Calculated properties

When ThRu (Cmcm) is calculated with r2SCAN, harmonic, at constant volume, the harmonic heat capacity at 298 K by r2SCAN is 48.8 J/(mol K).
When orthorhombic KCuS2 (Cmcm, no. 63) (element: Cu) is calculated with r2SCAN, harmonic, at constant volume, the harmonic heat capacity at 298 K by r2SCAN is 91.2 J/(mol K).
When tetragonal CoNi4Be8 (I4/mmm, no. 139) is calculated with r2SCAN, harmonic, at constant volume, the harmonic heat capacity at 298 K by r2SCAN is 240 J/(mol K).
When Y8Si11 (Imm2) is calculated with r2SCAN, harmonic, at constant volume, the harmonic heat capacity at 298 K by r2SCAN is 428 J/(mol K).
When orthorhombic Pd3Te2 (Cmcm, no. 63) is calculated with r2SCAN, harmonic, at constant volume, the harmonic heat capacity at 298 K by r2SCAN is 122.0 J/(mol K).
When tetragonal SrCu9Au4 (I4/mcm, no. 140) is calculated with r2SCAN, harmonic, at constant volume, the harmonic heat capacity at 298 K by r2SCAN is 336 J/(mol K).
We ran r2SCAN+rVV10, harmonic, at constant volume on Rb4Hf2(O2)F10 (C2/m) (element: O) and found that its harmonic heat capacity at 298 K by r2SCAN is 387 J/(mol K).
When monoclinic BiAl(BO3)2 (C2, no. 5) is calculated with r2SCAN, harmonic, at constant volume, the harmonic heat capacity at 298 K by r2SCAN is 154 J/(mol K).
When h-MgO is calculated with r2SCAN, harmonic, at constant volume, the harmonic heat capacity at 298 K by r2SCAN is 36.0 J/(mol K). As measured, MgO (Fm-3m) has a heat capacity of 37.4 J/(mol K) (300 K, handbook value).
We ran r2SCAN, harmonic, at constant volume on hexagonal Sc2InS (P63/mmc, no. 194) and found that its harmonic heat capacity at 298 K by r2SCAN is 90.8 J/(mol K).
When tetragonal AgIn3As2Se2 (P-4m2, no. 115) is calculated with r2SCAN+rVV10, harmonic, at constant volume, the harmonic heat capacity at 298 K by r2SCAN is 191.2 J/(mol K).
We ran r2SCAN, harmonic, at constant volume on L10 MnAl and found that its harmonic heat capacity at 298 K by r2SCAN is 44.4 J/(mol K).
We ran r2SCAN, harmonic, at constant volume on AlHf3N2 (P63/mmc) and found that its harmonic heat capacity at 298 K by r2SCAN is 124.8 J/(mol K).
When tetragonal LaRhGa4Ge2 (P4/mmm, no. 123) is calculated with r2SCAN, harmonic, at constant volume, the harmonic heat capacity at 298 K by r2SCAN is 191.2 J/(mol K).
When Ca2Sb2O7 (Imma) is calculated with r2SCAN+rVV10, harmonic, at constant volume, the harmonic heat capacity at 298 K by r2SCAN is 207 J/(mol K).
When tetragonal La4ThN5 (I4/m, no. 87) is calculated with r2SCAN, harmonic, at constant volume, the harmonic heat capacity at 298 K by r2SCAN is 227 J/(mol K).